First-principles data

Sr3Ca2Al5Sn in No. 187 was studied in DFT-r2SCAN, where its intraband plasma frequency equals 2.66 eV, its rms band velocity at the Fermi level equals 4.53 ×10⁵ m/s, its ρ0λ product equals 33.4 ×10⁻¹⁶ Ω m², its ωp,min equals 2.60 eV, its maximum Drude plasma frequency equals 2.77 eV and its ρλ along the most favorable axis equals 33.2 ×10⁻¹⁶ Ω m².
BaPd2PtIn4 in No. 166 was studied in DFT-r2SCAN, where its unsigned quadrupole coupling constant (QCC) of Pd equals 14.2 MHz and its highest zero-field quadrupole resonance frequency of the Pd nuclei equals 4.26 MHz.
A neutral vacant S site in Zn4BeS5 in No. 119 (site 2c at 0 0.5 0.25, S-rich) was studied in DFT-r2SCAN, where its defect formation enthalpy ΔHf equals 3.90 eV.
LiAc2NbO6 in No. 14 was studied in DFT-r2SCAN, where its formation energy equals -3.31 eV atom⁻¹.
Within r2SCAN with HSE06 band edges, O vacancy in Ge3O4 in P42/mbc (site 8g at 0.33 0.83 0.25) (remark: further charges may be stable) is found to have a ZPL (e⁻ capture at q = +1) of 2.04 eV, a reorganisation energy λ for electron capture by a centre of charge +1 of 1.00 eV, a mean phonon energy Eph for capture of an electron by the +1 charge state of 37 meV, a lower limit of the Huang-Rhys parameter for electron capture at q = +1 of 27.5, a classical nonradiative multiphonon (NMP) barrier for electron capture in charge state +1 of 0.27 eV and an emission maximum assuming radiative electron capture by a center of charge +1 of 1.04 eV.
Within DFT-r2SCAN, Ca2Mg6Ge3 in P-62m is found to have a Bader partial charge averaged over Ca sites of 1.40 e, a Bader partial charge averaged over Mg sites of 1.28 e and a Bader partial charge averaged over Ge sites of -3.02 e.
Within DFT-r2SCAN, PbSb2O6-type SrSb2O6 in P-31m is found to have a compression modulus of 102 GPa.
Mg10Zn3Ga3 in No. 189 was studied in DFT-r2SCAN, where its ratio of absorption cross-section to particle volume for a small sphere suspended in water at wavelengths of 400 to 700 nm equals 7.2 μm²/μm³ and its ratio of absorption cross-section to particle volume for a small sphere suspended in water at wavelengths of 700 to 1350 nm equals 1.9 μm²/μm³.
TaCo in P63/mmc was studied in DFT-r2SCAN, where its optical reflectivity R at 450 nm equals 54 %, its optical reflectivity R at 550 nm equals 57 %, its optical reflectivity R at 633 nm equals 59 % and its optical reflectivity R at 650 nm equals 59 %.
Within r2SCAN+rVV10, a (100) slab of Tc2SBr2Cl4 in No. 12 is found to have a γ_surf of 0.14 J m-2.
Within r2SCAN+U, Eu2AmMoO6 in No. 2 (remark: Two compounds that might be among its lowest competing phases, Am5Mo3O16 (structure by analogy, space group Pn-3n, with 96 atoms in its primitive cell) and Eu4Mo4O11 (from the Materials Project, space group Pbam, with 76 atoms in its primitive cell), went uncalculated, so the energy above the hull may be too low) is found to have an E_hull of 76 meV/atom.
Within DFT-r2SCAN, V2W5Cr in No. 55 is found to have a density of electronic states at εF of 0.37 per eV per atom.
Ba10N5Cl4F in No. 166 was studied in r2SCAN+rVV10, where its mh* (ab plane) equals 2.6 m₀.
BaSrPd2Tl4 in No. 38 was studied in DFT-r2SCAN, where its electric field gradient (EFG) Vzz at barium nuclei equals 6.01 ×10²¹ V/m², its Ba quadrupolar asymmetry parameter ηQ equals 0.29, its unsigned quadrupole coupling constant (QCC) of Ba equals 34.3 MHz, its highest zero-field quadrupole resonance frequency of the Ba nuclei equals 17.4 MHz, its electric field gradient (EFG) Vzz at strontium nuclei equals 5.03 ×10²¹ V/m² and its Sr quadrupolar asymmetry parameter ηQ equals 0.86.
Within r2SCAN+rVV10, Nb2NiSe6 in No. 12 is found to have a ratio of absorption cross-section to particle volume for a small sphere suspended in water at wavelengths of 400 to 700 nm of 11 μm²/μm³ and a ratio of absorption cross-section to particle volume for a small sphere suspended in water at wavelengths of 700 to 1350 nm of 4.1 μm²/μm³.
YScIn2N4 in No. 160 (+3% biaxial strain in the (0001) plane) was studied in TM, where its calculated lowest direct bandgap equals 1.097 eV.